1. Zn3BeO4 in Pmn21: r2SCAN meta-GGA elastic constant C44 54.0 GPa, elastic constant C55 56.1 GPa, elastic constant C66 56.2 GPa
2. iron niobium sulfide (FeNb2S6), V_S^{0} (site 1 of 3) in a sheet, 27-atom cell, from the pure elements: HSE06 hybrid DFT (remark: doubtful: it includes the strain energy of another functional's geometry) defect formation enthalpy ΔHf 2.18 eV
3. P63/mmc WSe2(0001) on Fd-3m Mg2GeO4(111): r²SCAN+rVV10 work of separation 0.44 J/m², shortest interfacial contact distance 2.96 angstrom, interface dipole (ID) -0.43 eV
4. SrCuNb2O6F in I-4m2: r²SCAN + SOC (remark: The undoped crystal's own electrons and holes change the coefficient by 10 μV/K or more up to 10²⁰ per cm³ at 300 K, up to 10²¹ at 600 K and up to 10²¹ at 900 K, and the second set's often at heavier doping and lower temperature too. Those values, of which some even have their sign reversed, hang on the gap, and on giving electrons and holes the same relaxation time. r2SCAN usually makes a gap too narrow. HSE06 gives these bands a gap of 1.28 eV; The holes are so heavy that they may hop rather than move in bands, which the calculation assumes) undoped thermopower S at 300 K with relaxation time inversely proportional to the DOS -330 uV/K, undoped thermopower S at 600 K with relaxation time inversely proportional to the DOS -216 uV/K, undoped thermopower S at 900 K with relaxation time inversely proportional to the DOS -174 uV/K
5. potassium iron neptunium oxide (K2FeNpO6) in Fm-3m: r²SCAN+U unsigned on-site spin magnetic moment (Fe, w/ SOC) 3.97 μB
6. Ni2W(CN)8(211) slab in I4/mcm, outermost layer C, subsurface N, C and C: r2SCAN meta-GGA surface energy σ 0.62 J/m²
7. Ge3SSeTe(010) slab in Cm, 4.0 Å film: DFT-LDA (remark: doubtful: it includes the strain energy of another functional's geometry) surface energy σ 0.36 J/m²
8. copper aluminum gallium telluride (CuAlGaTe4) in P222: LAK density of electronic states g(E) within roughly 0.2 eV on either side of the Fermi level 0.490 states/eV per atom
9. thulium iron silicide (TmFe4Si2) in Pnnm: r2SCAN meta-GGA g(EF) 0.41 per eV per atom
10. calcium metavanadate in C2/m: DFT (PBEsol) (remark: without LO-TO splitting) highest optical phonon frequency at Γ 998 cm⁻¹; vs expt.: highest zone-centre phonon = 958 cm⁻¹ (powder, Raman spectroscopy)
11. intermetallic ScZr4Cu in P4/mmm: r2SCAN meta-GGA calculated bandgap energy 0.00 eV
12. Zn3Sn3S4Se2 in C2/m: DFT (PBEsol) volume 20.5 A^3/atom
13. yttrium indium telluride (Y4InTe3) in Cmmm: r²SCAN+rVV10 bare plasma frequency ωpl 3.43 eV, rms band velocity at the Fermi level 5.97 ×10⁵ m/s, ρ0λ product 26.4 ×10⁻¹⁶ Ω m², minimum plasma frequency 3.29 eV, largest principal plasma frequency 3.55 eV, ρλ product along the best axis 24.5 ×10⁻¹⁶ Ω m²
14. strontium aluminum nitride (Sr3Al2N4) in C2/c: r2SCAN meta-GGA elastic constant C11 172 GPa, elastic constant C12 67.8 GPa, elastic constant C13 66.9 GPa, elastic constant C22 184 GPa, elastic constant C23 58.9 GPa, elastic constant C33 166 GPa
15. ordered GaSb0.25As0.75 in P-43m, As 3d5/2 core level: HSE06 hybrid DFT electron binding energy with the valence band edge Ev taken as zero 40.23 eV
16. Ba3AlO in Pm-3m: r²SCAN+rVV10 partial DOS of Ba 5d states at EF per eV and Ba atom 0.56, partial DOS of Al 3p states at EF per eV and Al atom 1.52, partial DOS of O 2p states at EF per eV and O atom 0.007